We ran HSE12s on HfTi3WC5 in R3m, no. 160 and found that its calculated band gap is 0.00 eV.
When Cs2Pd2ThTe4 in C2/m, no. 12 is calculated with hybrid DFT (HSE06), the calculated band gap is 0.00 eV.
We ran hybrid DFT (HSE06) on LiSr2B5O10 in P2_1/m, no. 11 and found that its calculated band gap is 7.01 eV.
We ran evGW0@r²SCAN on Y3NbO7 in Cmcm, no. 63 and found that its calculated band gap is 5.04 eV.
When Fe2Pd5Pt in Pbam, no. 55 is calculated with DFT (r2SCAN), the calculated band gap is 0.00 eV.
When sodium tetrahydroxocuprate in Pna2_1, no. 33 is calculated with DFT (r2SCAN), the calculated band gap is 1.72 eV.
When RbAg3HfSe4 in P-43m, no. 215 is calculated with hybrid DFT (HSE06), the calculated band gap is 2.11 eV.
We ran hybrid DFT (HSE06) on ilmenite-type TiSnO3 and found that its calculated band gap is 1.89 eV. Experiment gives TiSnO3 (R-3) a band gap of 1.82 eV (powder, diffuse reflectance).
When a random substitutional alloy of NbVxP1−xO5 (x = 0.5) in Pnma, no. 62 is calculated with hybrid DFT (HSE06), the calculated band gap is 3.64 eV.
We ran hybrid DFT (HSE06) on K3ZnMn2F9 in P-3m1, no. 164 and found that its calculated band gap is 4.94 eV.
When Ag3CrTi3S8 in R-3m, no. 166 is calculated with DFT (r2SCAN), the calculated band gap is 0.00 eV.
When CuIn2AsSe2 in I-4m2 (-1.5% biaxial strain in the (001) plane) is calculated with hybrid DFT (HSE06), the calculated band gap is 0.57 eV.
When Mg5Ni4Ag in P4/mmm is calculated with DFT (r2SCAN), the calculated band gap is 0.00 eV.
When cyclododecasulfur (elemental sulfur) is calculated with hybrid DFT (HSE06), the calculated band gap is 3.12 eV. Measurements on S (Fddd) find a band gap of 2.5 eV.
When Ti2ZnSb3 in P-4m2, no. 115 is calculated with PBEsol+SOC, the calculated band gap is 0.00 eV.
We ran hybrid DFT (HSE06) on SiAsSe3 in R-3, no. 148 and found that its calculated band gap is 1.77 eV.
When Ce2ThS5 in Pnma, no. 62 is calculated with hybrid DFT (HSE06), the calculated band gap is 2.19 eV.
We ran HSE06+D3(BJ) on LuBrI2 in P2_1/m, no. 11 ((010) biaxial strain, ε = -1.5%) and found that its calculated band gap is 3.25 eV.
We ran DFT (LDA) on ScTi2B6 in P6/mmm, no. 191 and found that its calculated band gap is 0.00 eV.
We ran DFT (r2SCAN) on Ba2CuZnO4 in P4/mmm, no. 123 and found that its calculated band gap is 0.38 eV.
When ordered GaP0.8Sb0.2 in I-4, no. 82 (lattice parameters set to In5P4Sb values) is calculated with DFT-PBEsol, the calculated band gap is 0.00 eV.
When CaCdAsH in P63mc (on the lattice of CaCdPH) is calculated with MS-B86bl, the calculated band gap is 1.36 eV.
We ran GFN1-xTB (tight binding) on zinc-blende GeC in F-43m and found that its calculated band gap is 3.02 eV.
We ran hybrid DFT (HSE06) on Ba4CaBi2O2 in P4/mmm, no. 123 and found that its calculated band gap is 0.59 eV.